At the rVV10 level, a free-standing 2D crystal of Ge3I8Sn in R-3m, No. 166 (2-layer stack) shows a cleavage energy of 0.3 J/m².
At the HSE06 hybrid DFT level, LiHgB3O6 in P21 shows an electronic permittivity of 2.64, a lowest optical vibration at Γ of 22 cm⁻¹ and a highest vibration at Γ, with the longitudinal shift of 1591 cm⁻¹.
According to PBEsol with the coupling to phonons, CuIn in P6/mmm, No. 191 has a Sommerfeld coefficient γ of 2.07 mJ/(mol K²).
At the DFT (PBEsol) level, fcc calcium in Fm-3m, No. 225 (at 2 GPa) (remark: doubtful) shows an electron-phonon coupling constant λ of 0.168 and an electrons' mean free path at 300 K of 13.47 nm.
According to DFT (PBEsol), BeGeTh in I41md, No. 109 has a formation energy of -0.6 eV per atom.
At the r2SCAN meta-GGA level, HfN2Nb in P-6m2, No. 187 shows an elastic Debye temperature of 584.8 K.
At the r2SCAN+rVV10 level, Cu3P2Rb3 in R-3m, No. 166 shows a magnetic moment of 0.0 μB per atom.
According to r2SCAN+rVV10, As2Mg5Sb2Sr in P-3m1, No. 164 has an electron effective mass of 0.38 electron masses.
According to r2SCAN+rVV10, Fe4OS3 in P4mm, No. 99 has a formation energy of -0.6 eV per atom.
At the r2SCAN meta-GGA level, AuPoRb in P63/mmc, No. 194 (species: Po, start: crystal) (remark: the crystal is unstable) shows a mean energy to give off all its Po as a solid of 1.29 eV per atom.
At the DFT (PBE) level, AgBaGdTe3 in Cmcm, No. 63 shows a density of 6.52 g/cm³ and a cohesive energy of 3.85 eV/atom.
At the DFT (PBE) level, rock salt scandium nitride shows a volume of 11 Å³ per atom. Experiment gives it a volume of 10.94 Å³/atom (diffraction).
At the PBEsol+D3(BJ) level, rock salt potassium fluoride (-1% (001) biaxial strain) shows an energy relative to the unstrained cell of 1.164 meV/atom and a mean in-plane stress, positive in tension of -1.059 GPa.
According to DFT (PBE), Heusler Ru2TiGa in Fm-3m has a formation energy of -0.6 eV per atom.
According to rev-vdW-DF2, a free-standing 2D crystal of GeSe2Sn in P21/m, No. 11 (2-layer stack) (remark: doubtful) has a cleavage energy of 0.4 J/m².
According to r2SCAN meta-GGA, ZrIn3 in I4/mmm has a density of 8.08 g/cm³, an energy above competing phases of -15 meV/atom, a cohesive energy of 3.56 eV/atom and a states at Fermi level of 0.32 per eV per atom.